Computed values

monoclinic O2Zr, aluminum replacing zirconium next to lanthanum replacing zirconium
functional: hybrid DFT (HSE06)
remark: shallow levels aren't counted
lowest stable charge state: -2 e

Al2Cl8CsK (space group R-3, rhombohedral)
functional: r²SCAN+rVV10
electron band mass: 0.45 m₀

4H-CSi (space group P63mc, hexagonal), magnesium replacing silicon next to vanadium replacing silicon
functional: DFT (r2SCAN)
E(+1/0) - E_VBM: 0.06 eV
E(0/-1) - E_VBM: 0.45 eV
E(-1/-2) - E_VBM: 1.91 eV

Bi2ErIO4 (space group P4/mmm, tetragonal), p-type carriers
functional: hybrid DFT (HSE06)
(PF/τ)_max (300 K): 17 ×10¹⁰ W/(m K² s)
(PF/τ)_max (600 K): 34 ×10¹⁰ W/(m K² s)
(PF/τ)_max (900 K): 55 ×10¹⁰ W/(m K² s)

Ge3La6S2Se (space group C2/m, monoclinic)
functional: r²SCAN+rVV10
C44: 61.2 GPa
C55: 30.5 GPa
C66: 27.9 GPa
C15: 15.4 GPa
C25: -5.8 GPa
C35: -7.0 GPa

CuGeIr3NaSb2SnTa3 (space group R3m, rhombohedral)
functional: DFT (r2SCAN)
V/N: 20 Å3/atom

Cu3Ni2Pt2 (space group C2/m, monoclinic)
functional: DFT (r2SCAN)
unsigned on-site spin magnetic moment (Ni, w/ SOC): 0.76 Bohr magnetons
unsigned on-site spin magnetic moment (Pt, w/ SOC): 0.16 Bohr magnetons

MgO (space group Fm-3m), +3% shear strain between [001] and [110]
functional: DFT (r2SCAN)
lowest zone-centre optic mode frequency (negative when imaginary): 397.2 cm⁻¹
⟨ε_∞⟩: 3.000
long-wavelength index of refraction (isotropic average): 1.732
measured: unstrained MgO (Fm-3m): electronic permittivity 2.95 (table mostly at 300 K), refractive index 1.7227 (polycrystal, at 1000 nm, 293 K)

BiCu (space group Pmma, orthorhombic), -1% biaxial strain in the (001) plane
functional: r²SCAN+D3(BJ)
lattice constant a: 5.062 Å
unit-cell parameter b: 4.165 Å
unit-cell edge length c: 8.023 Å
density ρ: 10.70 g/cm³
average nearest-neighbor distance: 2.633 Å
shortest Cu nearest-neighbour distance: 2.516 Å
measured: BiCu (orthorhombic, Co2InTb type, Pmma): a = 5.189, b = 4.231, c = 7.867 Å (100 K, Pmma setting, synchrotron powder XRD, on the paper's own axes)

Nb8O56P15 (space group P1, triclinic)
functional: DFT (r2SCAN)
electron band mass: 6.30 m₀

F8Ga2RbTl (space group I-4, tetragonal)
functional: r²SCAN shifted to the HSE06 gap
long-wavelength index of refraction: 1.51
optical dielectric constant: 2.27
index of refraction at 589 nm: 1.52
long-wavelength birefringence: 0.004
optical birefringence at 589 nm: 0.004
V_d: 48

Ge8Ni5Sc9 (013) surface (space group Immm, orthorhombic), no spin
functional: DFT (r2SCAN)
specific surface energy: 1.5 J/m²

F-43m InP(100) with an I4/mmm BaO2(001) overlayer
functional: r²SCAN+rVV10 with HSE06 band edges
hole barrier from the film into the substrate: -1.34 eV
electron barrier from the substrate into the film: 1.14 eV

Ga3IrSc2 (space group P63/mmc, hexagonal)
functional: DFT (r2SCAN)
3d-projected local density of states at the Fermi level per eV per scandium atom: 0.31
5d-projected local density of states at the Fermi level per eV per iridium atom: 0.041
4s-projected local density of states at the Fermi level per eV per gallium atom: 0.007
4p-projected local density of states at the Fermi level per eV per gallium atom: 0.046

HfN6Ta5 (space group P-3m1, trigonal), carbon replacing nitrogen (site 3 of 3), 1 in 24
functional: HISS
remark: doubtful: the cell isn't fully relaxed
density of states N(E) averaged over approximately E_F ± 0.4 eV: 0.232 states/eV per atom

Ti2AlN on CdS(10-10)
functional: r²SCAN with HSE06 band edges
remark: this method failed a lab check: a barrier's change between two contacts on one III–V crystal; this method failed a lab check: a barrier's change between two nitrides or other such compounds on Si or Ge
n-SBH: 0.10 eV
p-SBH: 2.06 eV